DFT results

ordered In₀.₇₅Al₀.₂₅Sb (space group Pm) was studied in r2SCAN+rVV10, where its calculated E_gap equals 0.44 eV.
NiRb₂Br₅ (space group I4mm) was studied in DFT-HSE06, where its calculated E_gap equals 0.73 eV.
CuBa₂Si₃ (space group Fmmm) was studied in DFT-r2SCAN, where its calculated E_gap equals 0.00 eV.
PuGaSrO₅ (space group C2/c) was studied in DFT-HSE06, where its calculated E_gap equals 2.67 eV.
Within DFT-r2SCAN, HgPt (space group P4/mmm) is found to have a calculated E_gap of 0.00 eV.
Within DFT-HSE06, the (112̄0) surface plane of TlAcSe₂ (space group R3̄m) (13.5 Å thick layer) is found to have a calculated E_gap of 2.32 eV.
Within HISS, Mg₃Se₂Te (space group Cc) is found to have a calculated E_gap of 3.61 eV.
Within DFT-r2SCAN, beta-copper(II) pyrovanadate (space group C2/c) is found to have a calculated E_gap of 1.37 eV. Experimentally, it has an optical gap of 1.91 eV (at 0.11 GPa, at room temperature, by optical absorption, on a single crystal).
Within DFT-HSE06, beta-magnesium arsenide (space group P3̄m1) is found to have a calculated E_gap of 1.52 eV. In the lab, Mg3As2 (cubic, Ia-3) shows a band gap of 2.6 eV.
Within DFT-HSE06, CsLaMgSe3 (space group Cmcm) is found to have a calculated E_gap of 3.37 eV.
MoV₂K₃O₈ (space group P3̄m1) was studied in DFT-HSE06, where its calculated E_gap equals 2.11 eV.
W₃SiGe₅ (space group C2) (shear strain of +1.8% between the [001] and [010] directions) was studied in DFT-PBEsol, where its calculated E_gap equals 0.00 eV.
Within DFT-HSE06, BiCdRbBr₆ (space group P312) is found to have a calculated E_gap of 4.39 eV.
Hg₆Se₅S (space group C2) was studied in r2SCAN+D3(BJ), where its calculated E_gap equals 1.19 eV.
Within HSE06+D3, AsOF (space group P1̄) (at p = 4 GPa) is found to have a calculated E_gap of 5.03 eV.
K2Cu3CoF12 (space group P-1) was studied in r2SCAN+U, where its calculated E_gap equals 0.10 eV.